Crystal & Space group & Theory & Remark & Result & observed \\
\hline
Pr$_2$Te$_4$O$_{11}$ & C2/c & HSE & 4f levels left out & theoretical min. direct gap 4.84 eV; theoretical band gap with SOC 4.63 eV; theoretical lowest direct bandgap including spin-orbit interaction 4.81 eV & - \\
KVOF3 & Pnma & HSE & - & theoretical min. direct gap 4.37 eV & - \\
rutile SnO2 & P42/mnm & HSE & - & theoretical min. direct gap 2.93 eV; calculated density 6.94 g cm⁻³; energy relative to the most stable decomposition products -458 meV/atom & band gap = 3.7 eV (n-type), density = 7 g/cm³ (cassiterite, synthetic) \\
NaTm(SO$_4$)$_2$ & P2$_1$/m & r²SCAN & 4f levels left out & theoretical min. direct gap 6.79 eV & - \\
gamma-GaSe & R3m & GW (G0W0@r²SCAN) & - & theoretical min. direct gap 2.21 eV; quasiparticle residue at the top of the valence band 0.78; QP renormalization factor Z$_{CBM}$ 0.80; theoretical band gap with SOC 2.19 eV; theoretical lowest direct bandgap including spin-orbit interaction 2.19 eV & band gap = 2.01 eV (295 K, photoluminescence peak), band gap = 2.0 eV \\
Ni(N$_2$H$_4$)$_3$(NO$_3$)$_2$ & P-3c1 & r²SCAN+rVV10 & - & theoretical min. direct gap 2.68 eV & - \\
HF & Cmcm & HSE & - & theoretical min. direct gap 9.77 eV; theoretical band gap with SOC 9.77 eV & - \\
ordered In$_{0.5}$Ga$_{0.5}$Te & R3m & HSE06+D3 & - & theoretical min. direct gap 0.87 eV; calculated density 5.89 g cm⁻³; energy relative to the most stable decomposition products 22 meV/atom & - \\
NaMgIrH$_6$ & P-43m & HSE & - & theoretical min. direct gap 5.04 eV; theoretical band gap with SOC 4.65 eV & - \\
BaNbF6 & R-3m, #166 & HSE & - & theoretical min. direct gap 2.37 eV & - \\
RbCu$_2$AuS$_2$ & C2/m & r²SCAN+rVV10 & - & theoretical min. direct gap 1.76 eV; theoretical band gap with SOC 1.31 eV & - \\
CaGa$_2$Se$_4$ & Cccm & HSE & - & theoretical min. direct gap 2.85 eV; theoretical band gap with SOC 2.66 eV & - \\
TlCeI$_4$ & C2/m & HSE & - & theoretical min. direct gap 2.86 eV & - \\
La$_2$Zr$_2$O$_7$ pyrochlore & - & HSE & - & theoretical min. direct gap 5.60 eV & - \\
K2SrOsO5 & Immm & r²SCAN & - & theoretical min. direct gap 0.27 eV; theoretical band gap with SOC 0.23 eV & - \\
PdGeS$_3$ & Cmc2$_1$ & HSE & - & theoretical min. direct gap 2.15 eV; theoretical band gap with SOC 1.66 eV & - \\